At the r²SCAN+rVV10 level, Ti substituting for V (8-fold site) in V3Ag2 (I4/mmm) (1 in 15) shows a density of states within about 0.4 eV of the Fermi level of 0.795 states/eV per atom.
At the r2SCAN meta-GGA level, Y2Co2Ga (C2/c) shows a log moment slope with log volume of 4.03 and a hydrostatic bulk modulus of 81.7 GPa.
At the r2SCAN meta-GGA level, La3RhAg (No. 63) shows a mean Bader basin volume (La) of 27.2 Å³, a mean Bader basin volume (Rh) of 30.6 Å³ and a mean Bader basin volume (Ag) of 34.1 Å³.
According to r²SCAN with HSE06 band edges, the point defect Vac_Mo in LiInMo3O8 (No. 156) has a transition level above valence band (+2/+1) of 0.76 eV, a transition level below conduction band (+2/+1) of 1.92 eV, a transition level above valence band (+1/0) of 1.03 eV, a transition level below conduction band (+1/0) of 1.65 eV, a transition level above valence band (0/-1) of 1.58 eV and a transition level below conduction band (0/-1) of 1.10 eV.
According to r2SCAN meta-GGA, Ca2MnGaS5 (Cmc21) (remark: without LO-TO splitting) has a highest zone-center phonon of 409 cm-1.
At the GGA-PBEsol level, ordered Mg0.5Zn0.5S (No. 115) (+2% biaxial strain in the (001) plane) shows a lowest optical phonon at the zone centre (negative if imaginary) of 103.7 cm⁻¹, a mean electronic relative permittivity of 5.061, a long-wavelength refractive index (mean over directions) of 2.250 and a birefringence (extraordinary less ordinary index) of -0.054.
Experimentally, EuIn2P2 (P63/mmc) has a volume of 25.40 Å³/atom (90 K, diffraction). At the r²SCAN+rVV10 level, EuIn2P2 (No. 194) shows a volume of 25.2 Å³/atom.
At the HSE06 hybrid DFT level, a La_Zr-Mg_Zr pair in m-zirconium oxide (remark: the host may rearrange around La_Zr–Mg_Zr(+1); a lower state of La_Zr–Mg_Zr(+1) may be missing) shows a net spin moment (charge +1) of 2 μB.
According to r2SCAN meta-GGA, HfNbCr4 (F-43m) (remark: metallic, and in good metals electrons carry most of the heat) has a bulk over shear modulus of 2.76, a longitudinal sound speed of 5.94 km/s, a transverse sound speed of 2.94 km/s, a mean sound speed of 3.30 km/s, a Debye temperature of 406 K and a minimum lattice thermal conductivity of 1.1 W/(m K).
At the HSE06 with spin–orbit coupling level, valence-band holes in skutterudite rhodium triarsenide shows a Seebeck coefficient at 900 K (doping 1e+18 per cm³) of 52 μV/K and a Seebeck coefficient at 900 K (doping 1e+19 per cm³) of 72 μV/K.
According to BEEF-vdW, Pd4CuAg (No. 12) has a volume of 15.7 Å³/atom.
At the r2SCAN meta-GGA level, La2Sc2Si2B (No. 139) shows a bulk modulus of 67 GPa.
According to r²SCAN+rVV10, Cs2Pd3S4 (No. 69) has a formation energy of -0.90 eV/atom.
According to r2SCAN meta-GGA, MgCoIn2 (No. 63) has a nearest neighbours (Co–In) of 2.64 Å and a nearest neighbours (Mg–Co) of 2.74 Å.
According to r2SCAN meta-GGA, VB2O4 (No. 15) has a formation energy of -2.50 eV/atom.
According to BEEF-vdW, W4CoGaS8 (No. 216) (on the lattice of Cr4CoGaS8) has a density of states within about 0.4 eV of the Fermi level of 0.526 states/eV per atom.